DFT results

Calculations on monoclinic PaPtP (#9) with r2SCAN yield a volume of 19.1 Å³/atom. With PET-OMat-S (machine-learned potential), we obtain for monoclinic PtVGeSi (#6) a volume of 15.3 Å³/atom. Calculations on monoclinic Na$_{2}$TiO$_{3}$ (#12) with HSE06 yield a volume of 10.9 Å³/atom. With PET-OMat-S (machine-learned potential), we obtain for monoclinic W$_{2}$MoSi$_{6}$ (#12) a volume of 13.6 Å³/atom. With r²SCAN+rVV10, we obtain for Th2TlC2Te2 (P21/c) a volume of 26.3 Å³/atom. Calculations on orthorhombic Cs$_{2}$Te (#62) with r²SCAN+rVV10 yield a volume of 48.6 Å³/atom. Calculations on monoclinic Li$_{2}$FeInO$_{4}$ (#6) with r2SCAN yield a volume of 11.8 Å³/atom. Calculations on tetragonal TiHg (#129) with r²SCAN+rVV10 yield a volume of 18.7 Å³/atom. Measurements on TiHg (P4/mmm) find a volume of 18.29 Å³/atom (diffraction). Calculations on YNpN2 (P4/nmm) with r2SCAN yield a volume of 14.9 Å³/atom. Calculations on hcp Y (P63/mmc) (-1.2% biaxial strain in the (0001) plane) with PET-OMat-S (machine-learned potential) yield a volume of 32.4 Å³/atom. In experiments on unstrained Y (P63/mmc), the volume is 33.18 Å³/atom (diffraction). With PBE, we obtain for antifluorite K$_{2}$Te a volume of 46.4 Å³/atom. When it is measured, the volume is 46.50 Å³/atom (diffraction). Calculations on tetragonal Li$_{2}$MgSiO$_{4}$ (#82) with r2SCAN yield a volume of 10.3 Å³/atom. Measurements on Li2MgSiO4 (P21/c) find a volume of 10.51 Å³/atom (diffraction). Calculations on β1-Cu3Al (Fm-3m) with PBEsol yield a volume of 12.0 Å³/atom. Calculations on tetragonal KNa$_{2}$Mg$_{2}$Sb$_{4}$ (#129) with r2SCAN yield a volume of 29.5 Å³/atom. With r2SCAN, we obtain for monoclinic ordered Ge$_{0.5}$Si$_{0.5}$O$_{2}$ (#4) (at a pressure of 4 GPa) a volume of 13.5 Å³/atom. With PBE, we obtain for orthorhombic KLuHf$_{2}$O$_{6}$ (#26) a volume of 13.2 Å³/atom. Calculations on trigonal YIr$_{2}$P$_{2}$ (#152) with r2SCAN yield a volume of 17.8 Å³/atom. Calculations on Ba2LaAg5S6 (C2/m) with r²SCAN+rVV10 yield a volume of 23.5 Å³/atom. Experimentally, it has a volume of 23.47 Å³/atom (diffraction). Calculations on cubic WV$_{2}$Ru (#225) with PET-OMAD-S (machine-learned potential) yield a volume of 13.6 Å³/atom. Calculations on orthorhombic WRe$_{3}$AlB$_{4}$ (#44) with r2SCAN yield a volume of 10.4 Å³/atom. With LDA, we obtain for zinc blende InP (#216) (at a pressure of 4 GPa) a volume of 23.6 Å³/atom. Experiment gives InP (F-43m) at ambient pressure a volume of 25.03 Å³/atom (diffraction). Calculations on ScPtBe (P63/mmc) with r2SCAN yield a volume of 15.5 Å³/atom. With r2SCAN, we obtain for LuTc4P2 (Cmmm) a volume of 15.2 Å³/atom. With r2SCAN, we obtain for rock-salt NaBr (Fm-3m) (+1% uniaxial strain along [001]) a volume of 26.3 Å³/atom. Experimentally, unstrained NaBr (Fm-3m) has a volume of 26.64 Å³/atom (diffraction). With PBE+D2, we obtain for L12 ScAl$_{3}$ (at a pressure of 2.5 GPa) a volume of 16.7 Å³/atom. With PET-MAD-S 1.6 (machine-learned potential), we obtain for GaCu2 (I4/mmm) a volume of 12.5 Å³/atom. Calculations on orthorhombic Li$_{2}$HfSe$_{2}$S (#71) with HSE06 yield a volume of 19.5 Å³/atom. With PBE, we obtain for rhombohedral BaAl$_{2}$TiO$_{6}$ (#155) a volume of 11.1 Å³/atom. With r2SCAN, we obtain for hexagonal W$_{2}$CSi (#187) a volume of 12.5 Å³/atom. With RPBE, we obtain for hcp Ba a volume of 57.8 Å³/atom. Measurements on Ba (Im-3m) find a volume of 62.50 Å³/atom (5 K, diffraction). Calculations on cubic LuOF (#216) with r2SCAN yield a volume of 12.3 Å³/atom. Calculations on monoclinic NaSbS$_{2}$ (#6) with r2SCAN yield a volume of 24.3 Å³/atom. When NaSbS2 (P-1) is measured, the volume is 23.95 Å³/atom (diffraction).